Computed values

According to PET-MAD-S 1.6 (machine-learned potential), Ta2W3CN4 (Cm) has a wavenumber of the lowest-lying optical phonon at the Brillouin zone centre (negative if imaginary) of 104.2 cm-1.
According to PBE+D3(BJ), cubic BAs (pressure: 6 GPa) has a hole conductivity effective mass (directional harmonic mean) of 0.234 m_0.
At the r2SCAN+rVV10 level, Zn(OH)Br (P2_1) shows a cell volume per atom of 17.0 Å³/atom.
According to DFT (LDA), marcasite-type FeSe2 (Pnnm) ([001] axis strained uniaxially by +1%) has a strain-induced change in total energy of 1.038 meV atom⁻¹ and an axial stress under uniaxial loading (tensile positive) of 2.296 GPa.
According to r2SCAN, of the electrons alone, at long wavelengths, Po3TeO9 (R-3) has an optical birefringence of 0.195 and a refractive index of 2.346.
At the optB88-vdW level, a freestanding sheet of BiSbBr6 (R3) (3 monolayers) shows a cleavage energy Ecl of 0.26 J/m2.
At the DFT (r2SCAN) level, FeAu(CN)2 (R3m) shows a magnetic moment per atom of 0.50 μB/atom.
In experiments on Sr2MgB2O6 (C2/m), a = 9.046, b = 5.158, c = 6.103 Å (single crystal, 113 K, single-crystal X-ray diffraction, on the paper's own axes). According to DFT-PBE, Sr2MgB2O6 (C2/m) has an a of 9.128 Å, a lattice constant b of 5.190 Å, a lattice parameter c of 6.197 Å, a density of 4.093 g/cm3, a mean NN distance of 1.674 Å and a β angle of the conventional unit cell of 118.8 deg.